Simulation summary

tetragonal LaUIr2Si6 (P4mm) was studied in DFT-PBE, where its largest atomic moment equals 2.10 μB, its magnetisation equals 0.16 T, its size of the spin polarisation at Fermi level equals 55 % and its lead of parallel spins over the best other order equals 3 meV per magnetic atom.
Within DFT-r2SCAN, hexagonal TiFeAs (P-62m) is found to have a net magnetic moment of 0.00 μB/atom.
rhombohedral lithium hexafluorobismuthate (R-3) was studied in r²SCAN+rVV10, where its density equals 5.45 g/cm³, its energy above competing phases equals -107 meV/atom and its cohesive energy equals 3.58 eV/atom.
Within HSE06 defect energies with mass action, tantalum-doped MoS2 containing 5 mol% WS2, with a dopant concentration of 10^20.6 cm⁻³, after growth in 10^−4 bar of hydrogen at 900 °C and anion share 0.85 followed by annealing at 675 °C (remark: hydrogen from H2 or its compound with the anion, whichever gives it the lower chemical potential; an upper limit) is found to have a log10 of the compensating charge per cm³ of 12.
orthorhombic Sn2PI (Pmc2_1) (biaxial ε∥ = -2.25%, (100) plane) was studied in rev-vdW-DF2, where its computed band gap equals 0.00 eV.
CaZnGa (P-6m2) was studied in DFT-r2SCAN, where its formation energy equals -0.47 eV/atom.
alpha-zirconium nitride bromide was studied in r²SCAN+D4, where its lowest optical vibration equals 51 cm⁻¹, its highest vibration at Γ, with the longitudinal shift equals 703 cm⁻¹ and its total width of the hyperbolic ranges equals 341 cm⁻¹.
orthorhombic USc2Hf2Pt5 (Cmcm) was studied in DFT-r2SCAN, where its density equals 14.20 g/cm³, its energy above competing phases equals 13 meV/atom, its cohesive energy equals 6.64 eV/atom and its states at Fermi level equals 0.71 per eV per atom.
NaLaFeTaO6 (F-43m) was studied in DFT-PBE, where its density of states within about 0.2 eV of the Fermi level equals 0.196 states/eV per atom, its spin polarisation near the Fermi level equals 8.15 % and its largest spin moment on one atom equals 3.900 μB.
Within DFT-PBEsol, orthorhombic hafnium silicate (Cmmm) (external pressure of 4.5 GPa) is found to have a static dielectric constant of 20.5. In the lab, HfSiO4 (I41/amd) at ambient pressure shows a static permittivity of 9.71 (powder, LCR meter at 1 MHz).
Within r²SCAN+rVV10, orthorhombic NaCaAs (Pnma) is found to have a shear modulus of 14 GPa.
antifluorite sodium selenide (biaxial ε∥ = +1%, (110) plane) was studied in DFT-PBEsol, where its density equals 2.627 g/cm³, its mean distance to the nearest neighbour equals 2.938 Å, its shortest distance from Se to its first shell of neighbours equals 2.938 Å, its longest distance from Se to its first shell of neighbours equals 2.960 Å and its strain normal to the (110) plane equals -0.665 %. In experiments on unstrained Na2Se (Fm-3m), the density is 2.62 g/cm³ (298 K).
Within PBE+D3(BJ), trigonal BaAlGeH (P3m1) (external pressure of 8 GPa) is found to have a lowest optical phonon at the zone centre (negative if imaginary) of 131.4 cm⁻¹.
Within r²SCAN+U, orthorhombic Tl3TiF6 (Immm) is found to have a density of 6.57 g/cm³ and an energy above competing phases of 51 meV/atom.
Within DFT-r2SCAN, hexagonal BaBeSiO4 (P6_3) is found to have a formation energy of -3.19 eV/atom.
Within DFT-PBE, tetragonal ordered Ta0.75Nb0.25Ru (I4/mmm) is found to have a lattice constant a of 4.332 Å, a lattice constant c of 13.68 Å, a density of 13.45 g/cm³ and a mean distance to the nearest neighbour of 2.726 Å.
tetragonal Cs3Ag4Te6 (P4/mmm) (ISPIN = 1) was studied in r²SCAN+rVV10, where its density equals 6.03 g/cm³, its cohesive energy equals 2.88 eV/atom and its states at Fermi level equals 0.459 per eV per atom.
Within r²SCAN+rVV10, AgNb2O4Br3 (Cmm2) is found to have a formation energy of -1.96 eV/atom.
cubic Cs2RbCoF6 (Fm-3m) was studied in r²SCAN+U, where its magnetisation equals 0.00 T and its lead of parallel spins over the best other order equals -1 meV per magnetic atom.
Within r²SCAN+U, NiAlF6 (P-1) is found to have a density of 3.92 g/cm³ and an energy above competing phases of 52 meV/atom.
zinc blende ZnO (external pressure of 6 GPa) was studied in DFT-PBE, where its computed band gap equals 0.74 eV. Measurements on ZnO (zinc blende, F-43m) at ambient pressure find a band gap of 3.27 eV.
BiNiO(AsO4) (P-1) was studied in r²SCAN+U, where its volume equals 13.1 Å³/atom. As measured, it has a volume of 12.98 Å³/atom (diffraction).
Within AM05, monoclinic Ru2Co2NiSi10 (Cm) is found to have a density of states within about 0.4 eV of the Fermi level of 0.345 states/eV per atom.
rhombohedral Pb2PoSe (R-3m) was studied in DFT-r2SCAN (remark: without LO-TO splitting), where its highest zone-center phonon frequency equals 109 cm-1.
Within DFT-PBEsol, B2 BePd (Pm-3m) is found to have a density of states within about 0.2 eV of the Fermi level of 0.401 states/eV per atom, a mean Fermi velocity of 6.019 10⁵ m/s, a shear modulus (Hill average) of 71.92 GPa, a Young's modulus (Hill average) of 191.9 GPa, an elastic constant C11 of 262.3 GPa and an elastic constant C12 of 157.6 GPa.
Within DFT-r2SCAN, YCo5 (P6/mmm) is found to have a net magnetic moment of 1.32 μB/atom. Measurements on YCo5 (P6/mmm) find a saturation moment per atom of 1.37 μB (CaCu5 type, 1.4 K).
Within PET-MAD-S 1.6 (machine-learned potential), a 2D form of ordered Hf0.25Zr0.75SnS2Se2 is found to have a formation energy of -1.03 eV/atom.
Mg2Zr2Se2S3 (P-3m1) was studied in DFT-r2SCAN, where its share of sunlight that a flat surface absorbs equals 68 %, its plasmonic quality −ε1/ε2 at 633 nm equals 0.00 and its reflectance at 633 nm equals 19 %.
zinc blende magnesium selenide (using the AgSe cell parameters) was studied in DFT-PBEsol, where its shear modulus (Hill average) equals 13.43 GPa, its Young's modulus (Hill average) equals 37.41 GPa, its elastic constant C11 equals 67.47 GPa, its elastic constant C12 equals 53.80 GPa and its elastic constant C44 equals 21.04 GPa.
rock-salt NaBr (Fm-3m) (-1.5% biaxial strain in the (110) plane, other dimensions held) was studied in SCAN, where its hole mass (harmonic mean over directions) equals 1.093 m_e, its energy relative to the unstrained cell equals 2.293 meV/atom and its mean in-plane stress, positive in tension equals -0.909 GPa.
Within DFT-PBEsol, 3C-gallium phosphide is found to have a bulk modulus of 85 GPa. Experiment gives it a bulk modulus of 87.4 GPa (zincblende, EXAFS).
trigonal cadmium metaarsenate (P-31m) was studied in r²SCAN with independent particles and HSE06's gap, at long wavelengths, where its long-wave birefringence by independent particles equals 0.050 and its long-wave refractive index by independent particles equals 1.89.